Computed values

r2SCAN+rVV10 predicts that Fm-3m Ni(111) on R-3m YOF(0001) has a minimum distance across the interface d_min of 2.24 angstrom and a dipole-induced potential shift at the interface of 1.12 eV.

r²SCAN predicts that ZrZnSi (zirconium zinc silicide) (space group Pnma) has a free-carrier plasma frequency of 2.49 eV, a r.m.s. Fermi speed of 5.20 ×10⁵ m/s, a ρλ of 45.0 ×10⁻¹⁶ Ω m², a lowest Drude plasma frequency of 2.34 eV, a maximum Drude plasma frequency of 2.60 eV and a ρλ product along the best axis of 42.3 ×10⁻¹⁶ Ω m².

As measured, LiZnSb (GaGeLi type, P63mc) has a density of 5.222 g/cm³. r2SCAN+rVV10 predicts that half-Heusler lithium zinc antimonide has a calculated density of 5.35 g/cm^3, a decomposition energy (negative if stable) of -54 meV/atom and an E_coh per atom of 2.47 eV atom⁻¹.

HSE gives ZnGeP₂(110) on an AgGaS₂(110) substrate (remark: this method missed its lab check) a valence band offset (film relative to the substrate) of 0.74 eV and a conduction band offset (film relative to the substrate) of 0.33 eV.

r²SCAN predicts that Al2VO4(OH)3 (space group C2/m) has a number of electrons in occupied 3p states per Al atom of 0.7, a centre of gravity of the occupied Al 3p states with respect to the top of the valence band of -3.69 eV, a number of electrons in occupied 3d states per V atom of 2.9, a centre of gravity of the occupied V 3d states with respect to the top of the valence band of -3.11 eV, a number of electrons in occupied 2p states per O atom of 5.0 and a centre of gravity of the occupied O 2p states with respect to the top of the valence band of -2.50 eV.

r2SCAN+U predicts that CuMn₂CrO₆ (copper manganese chromium oxide) (space group P1) (at 600 K) has a lattice thermal conductivity of 5.6 W/(m K), a phonon thermal conductivity of the isotopically pure crystal of 5.6 W/(m K), a lattice thermal conductivity at a grain size of 100 nm of 4.3 W/(m K), a lattice contribution to the thermal diffusivity of 1.4 mm²/s, a CV of 3.89 MJ/(m³ K) and an anharmonic phonon linewidth as a percentage of phonon frequency (weighted by heat capacity) of 2.6.

r²SCAN predicts that CuPtO2 (space group Pmna) has a lattice vibrational free energy at 50 K of 65 meV/atom, a lattice vibrational free energy at 100 K of 63 meV/atom, a lattice vibrational free energy at 200 K of 52 meV/atom, a lattice vibrational free energy at 298 K of 34 meV/atom, a lattice vibrational free energy at 600 K of -57 meV/atom and a lattice vibrational free energy at 1000 K of -234 meV/atom.

r²SCAN gives intermetallic Y₃Ni₆Zn₅ (space group Immm) a volume-normalised absorption cross-section of a small spherical particle in water over 400–700 nm of 19 μm²/μm³ and a volume-normalised absorption cross-section of a small spherical particle in water over 700–1350 nm of 4.9 μm²/μm³.

r²SCAN gives a pair made of a N substitutional on O and an Al substitutional on Ga (NO–AlGa) in beta-gallium sesquioxide a relative energy of the most stable configuration found at 3.64 Å separation (q = -1, closest pair set to zero) of -0.20 eV.

r²SCAN gives Mn₂Th₃N₆ (manganese thorium nitride) (space group I4/mmm) a calculated bandgap of 0.0 eV.

r2SCAN+rVV10 predicts that CdPtTe₂Cl₂ (space group P3̄m1) has a mh* along the lightest direction of 0.79 mₑ, a DOS effective mass md* for holes of 3.16 mₑ, a vertical energy spacing from the valence band edge to the next band below of 0.00 eV, a smallest separation ΔE_min to the next band for near-edge hole states of 0.00 eV and an energy separation between the VBM and the opposite-spin valence band edge of 0.00 eV.

r2SCAN+rVV10 gives ordered Sn₃AsTe₀.₅Se₁.₅ (space group C2/m) a D(EF) with spin-orbit interaction of 0.41 per eV per atom.

r²SCAN gives intermetallic Hf₂Pt₉Al (space group P4/mmm) an electric field gradient (EFG) Vzz at aluminum nuclei of -0.02 ×10²¹ V/m².

r²SCAN gives intermetallic Tb₄PtGa₁₂ (space group Im3̄m) a number of electrons in occupied 5d states per Tb atom of 2.4, a centroid of the occupied Tb 5d PDOS (EF = 0) of -2.83 eV, a number of electrons in occupied 5d states per Pt atom of 8.9, a centroid of the occupied Pt 5d PDOS (EF = 0) of -4.10 eV, a number of electrons in occupied 4s states per Ga atom of 1.1 and a centroid of the occupied Ga 4s PDOS (EF = 0) of -6.50 eV.

MS1 predicts that intermetallic Zr₂FeZn (space group P4/mmm) has a formation energy per atom of -0.3 eV atom⁻¹.

DD-RSH-CAM predicts that an O vacancy (VO) in K₃Sm(PO₄)₂ (space group P2₁/m) (site 2e at 0.94 0.25 0.9) (remark: further charges may be stable; By its imaginary polar vibration the perfect crystal would distort at 0 K, and these numbers are for the undistorted form; 4f levels left out) has a double donor level (2+/1+) above Ev of 3.60 eV, a double donor level (2+/1+) below Ec of 5.70 eV, a donor level (1+/0) above Ev of 4.45 eV and a donor level (1+/0) below Ec of 4.85 eV.

r²SCAN gives Sr₂Rh₄SnSb₃ (strontium rhodium tin antimonide) (space group P4̄m2) a D(EF) with spin-orbit interaction of 0.56 per eV per atom.

HSE gives a neutral vanadium vacancy (Vac(V)) in intermetallic VPd₅Au₂ (space group I4/mmm) (32-atom cell, from the pure elements) (remark: doubtful: it includes the strain energy of another functional's geometry) a formation energy E_f of 2.2 eV.

r²SCAN predicts that Ba₃P₃N₇ (space group P2/c) has an elastic stiffness constant C44 of 23.1 GPa, an elastic stiffness constant C55 of 75.4 GPa, an elastic stiffness constant C66 of 37.3 GPa, an elastic stiffness constant C15 of -14.3 GPa, an elastic stiffness constant C25 of 9.1 GPa and an elastic stiffness constant C35 of -25.4 GPa.

r2SCAN+rVV10 shifted to the HSE06 gap gives MgB3O3(OH)5·5H2O (space group P-1) an energy at which direct absorption first reaches 1 per micrometre of 7.90 eV, a calculated optical absorption onset relative to Eg of 0.79 eV, an energy at which direct absorption first reaches 10 per micrometre of 8.71 eV, a direct optical absorption coefficient α at λ = 589 nm of 0.00 per μm and an ideal PCE at 0.5 μm absorber thickness (direct transitions only) of 0.0 %.

r²SCAN gives intermetallic PdGaAl₄ (space group I4₁/amd) a shear modulus of 52.3 GPa, a Young's modulus of 134 GPa, a Poisson's ratio σ of 0.28, a calculated density of 4.48 g/cm^3, a bulk modulus B of 99.8 GPa and a universal elastic anisotropy index of 0.57.

r2SCAN+U and HSE06 predicts that Gd₅Mo₂O₁₂ (gadolinium molybdenum oxide) (space group P1) (remark: signs depend on the cell's orientation) has a piezoelectric coefficient e31 of 0.11 C/m2, a piezoelectric coefficient e32 of 0.02 C/m2, a piezoelectric coefficient e33 of -0.05 C/m2, a piezoelectric coefficient e34 of 0.01 C/m2, a piezoelectric coefficient e35 of 0.01 C/m2 and a piezoelectric coefficient e36 of -0.01 C/m2.

r²SCAN gives ScAgGa (space group P-6m2) a formation energy per atom of -0.5 eV atom⁻¹.

r2SCAN + SOC gives BaMnIrO₆ (barium manganese iridium oxide) (space group P312) an orbital magnetic moment of manganese with spins along [1 1̄ 0] of -0.017 μ_B.

When TaMn2 (P63/mmc) is measured, the formation enthalpy is -43 kJ/mol (by direct synthesis calorimetry). HSE06, corrected for spin-orbit coupling gives intermetallic TaMn₂ (space group P6₃/mmc) a formation energy per atom of 0.2 eV atom⁻¹.

GGA-PBEsol gives ordered Ag₂CdSn₀.₅Ge₀.₅S₄ (space group Pm) (at 1.5 GPa) an electron effective mass of 0.09 mₑ.

r²SCAN gives a (121)-oriented surface of Nb₆Si₅ (niobium silicide) (space group Ibam) a specific surface energy of 2.1 J m⁻².

r²SCAN predicts that intermetallic WPt₂Cu (space group P4/mmm) has a N(EF) of 0.46 per eV per atom.

r2SCAN+rVV10 shifted to the HSE06 gap gives SrGa₂I₈ (strontium gallium iodide) (space group C2/m) a n∞ of 1.96, an optical permittivity ε_opt of 3.85, a 589 nm refractive index of 2.04, an optical anisotropy Δn in the long-wavelength limit of 0.050, an optical birefringence at 589 nm of 0.055 and an Abbe's number of 16.

HSE gives HoICl2 (space group C2/m) (remark: 4f levels left out) a calculated Eg^dir of 4.67 eV, a calculated SOC-corrected band gap of 4.25 eV and a calculated minimum direct band gap with spin-orbit coupling of 4.47 eV.

r²SCAN predicts that intermetallic TiW₄ (space group C2/m) has an elastic stiffness constant C11 of 406 GPa, an elastic stiffness constant C12 of 178 GPa, an elastic stiffness constant C13 of 213 GPa, an elastic stiffness constant C22 of 398 GPa, an elastic stiffness constant C23 of 219 GPa and an elastic stiffness constant C33 of 397 GPa.

r²SCAN gives Ba₂S₃ (barium sulfide) (space group I4₁md) a shear modulus of 16 GPa and a Young's modulus of 41 GPa.